{"compound": "YbMgGe", "space_group": "Pnma", "method": "DFT (r2SCAN)", "remark": "metallic, and in good metals electrons carry most of the heat", "ratio of bulk modulus to shear modulus": 1.34, "speed of longitudinal sound waves [km s⁻¹]": 4.09, "transverse sound velocity [km s⁻¹]": 2.50, "average sound velocity [km s⁻¹]": 2.76, "θ_Debye [K]": 292, "κ_L,min [W/m-K]": 0.64}
{"compound": "ScNbRu4", "space_group": "F-43m", "method": "r2SCAN+rVV10", "mean density of states in a window of roughly ±0.2 eV centred on E_F [states/eV per atom]": 1.068}
{"compound": "CuAlP2S6", "space_group": "R3", "method": "r2SCAN+rVV10", "Cu root mean square displacement (1D RMSD) at 0 K [angstrom]": 0.055, "Al root mean square displacement (1D RMSD) at 0 K [angstrom]": 0.056, "P root mean square displacement (1D RMSD) at 0 K [angstrom]": 0.046, "S root mean square displacement (1D RMSD) at 0 K [angstrom]": 0.053}
{"compound": "C20H8CoN6S8", "space_group": "P-1", "method": "r2SCAN+rVV10", "elastic modulus c24 [GPa]": -0.9, "elastic modulus c25 [GPa]": -2.7, "elastic modulus c26 [GPa]": 0.7, "elastic modulus c34 [GPa]": 7.2, "elastic modulus c35 [GPa]": -2.9, "elastic modulus c36 [GPa]": -2.2}
{"compound": "TaCoGe", "space_group": "F-43m", "method": "DFT (r2SCAN)", "Bader partial charge averaged over Ta sites [e]": 1.38, "Bader partial charge averaged over Co sites [e]": -0.94, "Bader partial charge averaged over Ge sites [e]": -0.43}
{"compound": "Sr2PdP2", "space_group": "C2/m", "method": "DFT (r2SCAN)", "plasma frequency ω_p [eV]": 2.38, "RMS Fermi velocity [×10⁵ m/s]": 3.72, "bulk resistivity × electron mean free path [×10⁻¹⁶ Ω m²]": 36.4, "minimum plasma frequency [eV]": 0.75, "maximum plasma energy ħω_p [eV]": 3.76, "ρλ product along the best axis [×10⁻¹⁶ Ω m²]": 16.0}
{"compound": "double perovskite Ba2NiMoO6", "space_group": "Fm-3m", "system": "temp. 600 K", "method": "r2SCAN+U", "phonon thermal conductivity (κ_ph) [W/m-K]": 3.3, "lattice thermal conductivity κ_pure of isotopically pure material [W/m-K]": 3.3, "κ_ph with boundary scattering for 100 nm grains [W/m-K]": 2.6, "thermal diffusivity α (lattice only) [mm²/s]": 1.1, "C_V [MJ/(m³ K)]": 2.97, "anharmonic linewidth/frequency (heat-capacity-weighted, %)": 3.5}
{"compound": "AgCu2SnF8", "space_group": "C2/m", "method": "r2SCAN+U", "magnetic moment at the Cu site [μ_B]": 0.42}
{"compound": "Cu2CdGeS4", "space_group": "I-42m", "method": "DFT (r2SCAN)", "net magnetization [μ_B/atom]": 0.00}
{"compound": "Cd2SbBr", "space_group": "I-42d", "method": "r2SCAN+rVV10 shifted to the HSE06 gap", "refractive index perpendicular to the c axis at 589 nm": 2.92, "RI at 589 nm (along c)": 3.28}
{"compound": "3C-SiC", "space_group": "F-43m", "experiment": "C44 256 GPa (zinc blende (3C, beta), quoted earlier experiment)", "method": "r2SCAN+D3", "elastic stiffness c33 [GPa]": 418, "elastic stiffness c44 [GPa]": 266, "elastic stiffness c66 [GPa]": 266}
{"compound": "GeH on Mo0.75W0.25Te2", "method": "r2SCAN+rVV10", "E_bind [meV/Å²]": 9.88, "interlayer distance d [angstrom]": 2.902, "interface dipole potential step [eV]": 0.004}
{"compound": "Mn(H2PO4)2·4H2O", "space_group": "P-1", "method": "r2SCAN+U+rVV10 and HSE06", "electronic contribution to the dielectric constant": 2.32, "ionic part of the relative permittivity": 3.12, "n": 1.52, "refractive index anisotropy (Δn)": 0.038, "reflectance in the transparent region below the gap": 0.043, "electronic polarizability α_e [Å³ per formula unit]": 17.3}
{"compound": "Ag4HgGe2S7", "space_group": "Cc", "method": "r2SCAN + spin-orbit coupling", "hole-band spin splitting [meV]": 6, "conduction-electron spin splitting [meV]": 0.00}
{"compound": "LiScPu2S4", "space_group": "P2/m", "method": "DFT (r2SCAN)", "N(E_F) [per eV per atom]": 0.29}
{"compound": "BaRh2Zn", "space_group": "R-3m", "method": "DFT (r2SCAN)", "a [angstrom]": 4.450, "unit-cell parameter c [angstrom]": 16.46, "mass per unit volume [g/cm³]": 7.211, "avg. NN distance r_NN [angstrom]": 2.656}
{"compound": "CaNi5Si3", "space_group": "Cmcm", "method": "DFT (r2SCAN)", "shear modulus [GPa]": 65, "elastic modulus [GPa]": 171}
{"compound": "ZrOTe", "space_group": "P4/nmm", "method": "r2SCAN+rVV10", "average self-force constant of Zr [N/m]": 219, "average self-force constant of O [N/m]": 194, "average self-force constant of Te [N/m]": 94}
{"compound": "AuAg4In (100)", "space_group": "C2/m", "system": "8.7 Å slab", "method": "DFT-PBEsol", "surface energy per unit area [J m-2]": 1.05}
{"compound": "aragonite-type PbCO3", "method": "DFT (r2SCAN)", "average self-force constant of Pb [N/m]": 77, "average self-force constant of C [N/m]": 847, "average self-force constant of O [N/m]": 355}
{"compound": "Cs2MgGe3Se8", "space_group": "P2_12_12_1", "method": "DFT (r2SCAN)", "E_form [eV/atom]": -0.85}
{"compound": "Rb3SbO4", "space_group": "Imm2", "method": "DFT-PBEsol", "average volume per atom [Å³/atom]": 24.1}
{"compound": "LaCu6Ge2", "space_group": "P4/mmm", "method": "DFT (r2SCAN)", "magnitude of C_Q(Ge) [MHz]": 45.4, "Ge NQR frequency ν_NQR (highest line) [MHz]": 7.57}
{"compound": "Eu3Ag2In9", "space_group": "Immm", "method": "DFT (r2SCAN)", "E_form [eV/atom]": -0.45}